DFT-r2SCAN gives Ag2MgF4 [I4/mmm] a CBM effective mass of 0.50 m_e.

r²SCAN+rVV10 predicts that amorphous Si78Mg22 oxynitride with 78% N (remark: a learned potential made the glass) has a cv (harmonic, 500 K) of 0.981 kJ/(kg K) and a cv (harmonic, 600 K) of 1.05 kJ/(kg K).

DFT-r2SCAN gives Cu2ZrO4 [No. 2] a calculated density of 6.08 g cm⁻³, a ΔE vs. competing phases of 65 meV per atom and a cohesive energy per atom of 5.53 eV atom⁻¹.

phonons alone in r²SCAN, at 300 K predicts that MoB2 [No. 194] (spin-orbit: if heavy) has a phonon-limited electrical resistivity at room temperature (r2SCAN, including any spin-orbit correction) of 13.68 uOhm cm and an electron mean free path λ at room temperature (r2SCAN, with any SOC correction) of 17.1 nm.

DFT-r2SCAN predicts that MgGa2Te3Se [No. 1] has an atomic volume of 30.9 Å3/atom.

r²SCAN+U gives Rb2NaUBr6 [No. 14] a U spin moment magnitude (with SOC) of 2.68 μ_B and a total spin moment (SOC included) of 2.90 μB per formula unit.

r²SCAN+rVV10 gives C15H23AlSi [No. 2] a shortest C–H bond length of 1.08 Å, a smallest carbon–carbon separation d_min of 1.36 Å, a shortest Si–C bond length of 1.86 Å and a shortest Al–C bond length of 1.97 Å.

DFT-r2SCAN gives Tl2MgMnO6 [No. 146] a convex hull distance ΔE_hull of 33 meV per atom, a cohesive energy per atom of 4.20 eV atom⁻¹, a calculated density of 8.60 g cm⁻³ and a formation energy per atom including spin-orbit coupling of -1.568 eV atom⁻¹.

r²SCAN+U and HSE06 predicts that gamma-NaFeO2 has a position of the strongest infrared absorption band of 637 1/cm, an IIR of the strongest band of 1031 km/mol, a total infrared absorption intensity of 2264 km/mol and a highest polar longitudinal optical phonon frequency of 756 1/cm.

r²SCAN+rVV10 predicts that C17H20N2 [P21] has a b-axis electron effective mass of 12 m_e and an electron effective mass along a direction 12° from the reciprocal axis c* of 17 m_e.

r²SCAN + SOC gives free carriers (electrons) in BaLaAuO3 [No. 63] a highest power factor normalised by the relaxation time at room temperature of 11 ×10¹⁰ W/(m K² s), a highest power factor normalised by the relaxation time at 600 K of 21 ×10¹⁰ W/(m K² s) and a highest power factor normalised by the relaxation time at 900 K of 29 ×10¹⁰ W/(m K² s).

r²SCAN+rVV10 predicts that LiBa2AsO [No. 11] has a Ba 5p orbital occupancy per atom of 5.9, a barycentre of the filled part of the Ba 5p band referenced to the valence band edge Ev of -12.92 eV, an As 4s orbital occupancy per atom of 1.8, a barycentre of the filled part of the As 4s band referenced to the valence band edge Ev of -8.93 eV, an As 4p orbital occupancy per atom of 4.9 and a barycentre of the filled part of the As 4p band referenced to the valence band edge Ev of -0.91 eV.

DFT-r2SCAN predicts that Pd8GaSb2 [No. 71] has a volume-normalized absorption cross section of a small nanosphere in water (400–700 nm) of 20 μm²/μm³ and a volume-normalized absorption cross section of a small nanosphere in water (700–1350 nm) of 4.5 μm²/μm³.

r²SCAN + SOC predicts that GeV4Se4S4 [No. 216] has a vanadium orbital moment m_orb for S ∥ a of -0.021 μ_B and a μ_orb of V (spins ∥ b) of -0.029 μ_B.

DFT-r2SCAN gives LaRhPdGe2 [No. 129] (remark: metallic, and in good metals electrons carry most of the heat) a bulk/shear modulus ratio of 2.42, a longitudinal wave velocity of 4.81 km s⁻¹, a transverse speed of sound of 2.48 km s⁻¹, an average elastic wave velocity vm of 2.78 km s⁻¹, a Debye temperature (ΘD) of 310 K and a minimum lattice contribution to the thermal conductivity of 0.76 W m⁻¹ K⁻¹.

PET-OMat-S+D3(BJ) (machine-learned potential) gives C14H8S6 [No. 14] (at p = 1 GPa) an atomic volume of 12.1 Å3/atom. In experiments on C14H8S6 (P21/c) at ambient pressure, the volume is 13.42 Å³/atom (298 K, diffraction).

BLYP predicts that MgCd3S2Se2 [R3m] has a calculated bandgap of 0.93 eV.

r²SCAN+rVV10 predicts that Tl2ZrI2Cl4 [No. 12] has a CBM effective mass of 2.10 m_e.

DFT-PBEsol predicts that Sr2In2S5 [No. 46] has a CBM effective mass of 0.32 m_e.

DFT-r2SCAN gives Mg2Pd [No. 227] an optical dielectric constant (real part, 633 nm) of -12 and an imaginary part of the dielectric function at 633 nm of 10.

PBEsol+U+SOC predicts that CsMnOSe [No. 129] (remark: not the ground state) has a density of states within about 0.2 eV of the Fermi energy of 0.931 states/eV per atom, a highest spin magnetic moment among all atomic sites of 4.430 μ_B and a maximum absolute site-resolved orbital moment m_orb of 0.068 μ_B.

r²SCAN+rVV10 gives Rb2Ce2PuS6 [No. 12] (remark: One compound that might be among its lowest competing phases, CePu2S5 (structure by analogy, space group Pna2_1, with 32 atoms in its primitive cell), went uncalculated, so the energy above the hull may be too low) a convex hull distance ΔE_hull of 23 meV per atom.

DFT-HSE06 gives N on O's site in BaLa2O4 [Pnma] (site 4c at 0.29 0.25 0.82) a (3+/2+) charge transition level above the VBM of 1.32 eV, a (3+/2+) charge transition level below the CBM of 3.22 eV, a (0/-) charge transition level above the VBM of 2.15 eV and a (0/-) charge transition level below the CBM of 2.40 eV.

BEEF-vdW gives orthorhombic BaZn2As2 an atomic volume of 24.3 Å3/atom. In the lab, it shows a volume of 23.19 Å³/atom (diffraction).

DFT-HSE06 gives the boron-magnesium pair (B_N–Mg_B) in hexagonal BN (remark: B_N–Mg_B(+3) may not be converged; shallow levels aren't counted) a highest stable charge state q_max of 3 e.

DFT-r2SCAN gives the 4H-SiC(000-1)/Rh2Si interface a specific interface energy γi of 1.31 J m-2.

DFT-HSE06 predicts that the (110) surface plane of InTaF6 [No. 225] (top layer 2 F, then InTaF2, from the bulk band edges) has an E_vac − E_VBM of 7.87 eV.

r²SCAN shifted to the HSE06 gap predicts that Ca2Ti6O11N2 [No. 8] has a refractive index in the long-wavelength limit of 2.25, a high-frequency dielectric constant of 5.06, a n at 589 nm of 2.34, a double refraction at long wavelengths of 0.186, a refractive-index anisotropy at 589 nm of 0.229 and an Abbe no. of 17.

DFT-PBEsol gives AuSe [No. 87] a calculated bandgap of 0.00 eV. As measured, AuSe (α, C2/m) has a band gap of 0.6 eV (bulk).

DFT-r2SCAN predicts that Sr2HgOsO6 [R3] has a splitting between the top valence band and the next same-spin band of 0.01 eV.

rMGGAC gives Ga3AlSe3S [P3m1] a median ħω of optical transitions of 6.161 eV.

DFT-r2SCAN gives LaRh2GaGe [No. 107] an atomic volume of 18.8 Å3/atom.